DFT results

r2SCAN+rVV10 run on PON3H6 (P21/c) finished: cell volume per atom = 8.5 Å³/atom [lab value: volume 9.05 Å³/atom (diffraction)]
r2SCAN run on orthorhombic PrIrGe (Pnma, No. 62) finished: cell volume per atom = 19.6 Å³/atom
PBEsol run on hexagonal Fe3Sn (P63/mmc, No. 194) finished: cell volume per atom = 13.2 Å³/atom [lab value: volume 13.98 Å³/atom (diffraction)]
r2SCAN+rVV10 run on rhombohedral K3MgIn3Cl8 (R-3m, No. 166) finished: cell volume per atom = 31.7 Å³/atom
r2SCAN+D3(BJ) run on CdN2F2 (C2/m) finished: cell volume per atom = 15.8 Å³/atom
PBEsol run on rhombohedral In3Ga2N4As (R3m, No. 160) finished: cell volume per atom = 15.9 Å³/atom
HSE06 run on tetragonal SrCuO2, at 8 GPa finished: cell volume per atom = 12.4 Å³/atom
r2SCAN run on AlTi4N3 (P63/mmc) finished: cell volume per atom = 11.2 Å³/atom [lab value: volume 11.33 Å³/atom (diffraction)]